First-principles data

According to DFT (r2SCAN), LiSn (P2/m, no. 10) has a colour CIELAB (L*) of 89, a colour CIELAB (a*) of -2, a colour CIELAB (b*) of 0.00 and a colour CIELAB (C*) of 2.
According to DFT (r2SCAN), LaPdSn4 (Cmcm) has a colour CIELAB (L*) of 84, a colour CIELAB (a*) of -2, a colour CIELAB (b*) of 4 and a colour CIELAB (C*) of 4.
According to hybrid DFT (HSE06), the (010) surface of AuSnF6 (P-1) (ending in F over F and F, from the bulk band edges) has a surface ionization energy of 9.52 eV.
According to r2SCAN+rVV10 with HSE06 band edges, R-3m YOF(0001) on F-43m BP(110), fit 3 has a valence offset (film less substrate) of -2.70 eV and a conduction offset (film less substrate) of 2.01 eV.
According to r2SCAN+rVV10, La₂MgZnTe₅ (Cmc2₁, no. 36) has a mean Bader basin volume (La) of 23.3 Å³, a mean Bader basin volume (Mg) of 6.7 Å³, a mean Bader basin volume (Zn) of 15.6 Å³ and a mean Bader basin volume (Te) of 39.9 Å³.
At the r2SCAN+rVV10 with HSE06 band edges level, BiOBr(001) on a MoSe₂(0001) substrate shows a valence offset (film less substrate) of -2.47 eV and a conduction offset (film less substrate) of -1.08 eV.
According to DFT (r2SCAN), the (10-10) surface of YbRhSn (P-62m) (ending in Yb over Rh) has a tensile surface stress averaged over directions of 0.9 N/m.
At the r2SCAN+rVV10 level, Ag₂HgSnSe₂S₂ (C2, no. 5) shows a computed band gap of 0.20 eV.
According to DFT (r2SCAN), Co₈Pd (I4/mmm, no. 139) has a bulk modulus of 199 GPa.
According to hybrid DFT (HSE06), α-Ag₃VO₄ has a lattice constant a of 10.678 Å, a lattice constant b of 5.085 Å, a lattice constant c of 10.191 Å and a cell angle β of 116.95 degrees. Experiment gives Ag3VO4 (C2/c) a = 10.188, b = 4.975, c = 10.201 Å (single crystal, 153 K, single-crystal X-ray diffraction, on the paper's own axes).
According to DFT (r2SCAN), Sr2CeO4 (Pbam) has a bulk over shear modulus of 2.07, a longitudinal sound speed of 5.56 km/s, a transverse sound speed of 3.01 km/s, a mean sound speed of 3.36 km/s, a Debye temperature of 395 K and a minimum lattice thermal conductivity of 1.0 W/(m K).
At the DFT (r2SCAN) level, Zr₃Co₂Ga₃ (Cmcm, no. 63) shows a states at the Fermi level of 0.57 per eV per atom.
According to hybrid DFT (HSE06), Zr₄TaN₇ (C2/m, no. 12) has an electronic permittivity of 10.44, a lowest optical vibration at Γ of -124 cm⁻¹ and a highest vibration at Γ, with the longitudinal shift of 787 cm⁻¹.
At the DFT (r2SCAN) level, BaAu5Sn2 (Immm) shows a field gradient Vzz (Ba) of 7.33 ×10²¹ V/m², a field gradient's asymmetry (Ba) of 0.37, a quadrupole coupling size (Ba) of 41.8 MHz, a highest NQR line (Ba) of 21.4 MHz, a field gradient Vzz (Sn) of 11.5 ×10²¹ V/m² and a field gradient's asymmetry (Sn) of 0.80.
At the hybrid DFT (HSE06) level, Zn₂TiO₄ (Imma, no. 74) shows a density of 5.312 g/cm³, a mean distance to the nearest neighbour of 1.969 Å, a lattice constant a of 5.904 Å, a lattice constant b of 5.960 Å, a lattice constant c of 8.620 Å and a mean distance from the Ti site to its 6 nearest neighbours of 1.968 Å. Measurements on Zn2TiO4 (spinel, Fd-3m) find a density of 5.12 g/cm³.
At the DFT (r2SCAN) level, YCo₄Si (P6̄m2, no. 187) shows an absorption of a small sphere in water (400 to 700 nm) of 18 μm²/μm³ and an absorption of a small sphere in water (700 to 1350 nm) of 4.4 μm²/μm³.
At the LDA+SOC level, Zr₂AgGa₃ (R3̄m, no. 166) shows a density of states within about 0.2 eV of the Fermi level of 0.581 states/eV per atom.
At the DFT (r2SCAN) level, Sr₂Pd₂Si (Fdd2, no. 43) shows a mean Bader basin volume (Sr) of 19.9 Å³, a mean Bader basin volume (Pd) of 26.5 Å³ and a mean Bader basin volume (Si) of 24.6 Å³.
According to DFT (r2SCAN), V₃GaCN (P3̄m1, no. 164) has an electrons per atom (filled shells, C 2p) of 3.2, a band centre from the Fermi level (filled shells, C 2p) of -4.75 eV, an electrons per atom (filled shells, N 2p) of 4.2 and a band centre from the Fermi level (filled shells, N 2p) of -6.07 eV.
At the PBEsol+D3 level, K₂GeBr₆ (I4/m, no. 87) shows a computed band gap of 0.63 eV.
According to r2SCAN and r2SCAN+rVV10, HfZr₃Se₈ (R3̄m, no. 166) has a highest polar longitudinal frequency of 263 cm-1.
According to r2SCAN+rVV10, amorphous Ge30Se52S18 (remark: a learned potential made the glass) has a density of 3.748 g/cm³, a Young's modulus of 14.433 GPa, a mean coordination of 2.593, a mean bond length of 2.338 Å and a formation energy of -0.197 eV/atom.
According to r2SCAN+rVV10, C₁₀H₈CuN₂O₆PV (P1̄, no. 2) has a mean Bader basin volume (N) of 12.4 Å³, a mean Bader basin volume (H) of 5.9 Å³, a mean Bader basin volume (Cu) of 10.6 Å³, a mean Bader basin volume (V) of 7.8 Å³, a mean Bader basin volume (C) of 10.3 Å³ and a mean Bader basin volume (P) of 2.8 Å³.
According to DFT (r2SCAN), a (312̄)-oriented U₂PdGa₃ surface (Cm, no. 8) has a surface energy of 1.17 J/m².